1. tetragonal RhPdPb4 in I422: phonons alone in r2SCAN, at 300 K electron λ_mfp (300 K, r2SCAN) 3.8 nm
2. monoclinic Fe2STe in P2_1/m, two-dimensional crystal, 1 monolayer: PBE+D3(BJ) (remark: doubtful) energy of cleavage 0.52 J/m2
3. tetragonal MgZn2O3 in I4/mmm, -0.75% uniaxial strain parallel to [001]: DFT (PBEsol) (remark: without LO-TO splitting) highest Γ-point phonon frequency 522 1/cm
4. rhombohedral Sc2CCl2 in R-3m: r2SCAN+rVV10 net magnetization 0.00 Bohr magnetons per atom
5. wolframite InTaO4 in P2/c: DFT (r2SCAN) conduction-band effective mass 1.12 mₑ
6. orthorhombic LiGa2 in Imma: DFT (r2SCAN) calculated density 4.73 g/cc, E_coh per atom 2.69 eV per atom, total DOS at the Fermi energy 0.21 per eV per atom
7. Ba3HfRe2O9 in P4/mmm: DFT (r2SCAN) largest atomic magnetic moment 1.18 μB, magnetisation μ0M 0.28 T
8. Li3Sc3C2Cl4 in P-3m1: DFT (r2SCAN) net magnetization 0.00 Bohr magnetons per atom
9. monoclinic Hg4SbF5 in C2: r2SCAN+rVV10 E_f -1.53 eV per atom
10. half-Heusler LiCaP in F-43m, wavelength: 1550: at 1550 nm, r2SCAN carried to HSE06's gap by Miller's rule largest effective NLO coefficient among phase-matching directions at 1550 nm 0.00 pm/V, nonlinear optical figure of merit d²/n³ for phase matching at 1550 nm 0.00 pm²/V², powder d_eff (λ = 1550 nm) 3.61 pm/V, maximum SHG coefficient d for parallel pump and harmonic polarizations at 1550 nm 4.93 pm/V
11. monoclinic (SCl2)(I2) in P2/c: rev-vdW-DF2 volume per atom 33.5 A^3/atom
12. L10 PtZn: DFT (PBE) volume per atom 14.6 A^3/atom; vs measured: volume = 14.40 Å³/atom (diffraction)
13. monoclinic Cu2ZnSnS4 in Pm: DFT (r2SCAN) K0 70 GPa; vs measured: Cu2ZnSnS4 (ordered kesterite, I-4): bulk modulus = 74 GPa (300 K, high-pressure powder XRD)
14. rhombohedral GaBAs2 in R3m, +1.5% uniaxial strain parallel to [0001]: DFT (r2SCAN) volume per atom 18.3 A^3/atom
15. tetragonal SrZnF4 in I4_1/a, temperature: 300: Boltzmann equation in PET-MAD (on a structure that the potential relaxed and DFT didn't) Tr(κL)/3 at room temperature (BTE, ML interatomic potential) 1.50 W/m-K, lattice thermal conductivity along the most conductive direction at room temperature from the Boltzmann transport equation with a machine-learned potential 1.70 W/m-K, phonon thermal conductivity κph in the direction where it is lowest, from the Boltzmann equation with an ML potential at room temperature 1.20 W/m-K, ratio of maximum to minimum directional lattice thermal conductivity at room temperature from the Boltzmann transport equation with a machine learning interatomic potential 1.32, isotropic average of κl at room temperature in the absence of isotopic disorder (MLFF-based Boltzmann transport calculation) 1.50 W/m-K, average phonon broadening relative to mode frequency at room temperature from the BTE with a machine-learning force field 7.5 %
16. trigonal AgBiS2 in P3m1: r2SCAN+D4 calculated Eg (direct) 1.20 eV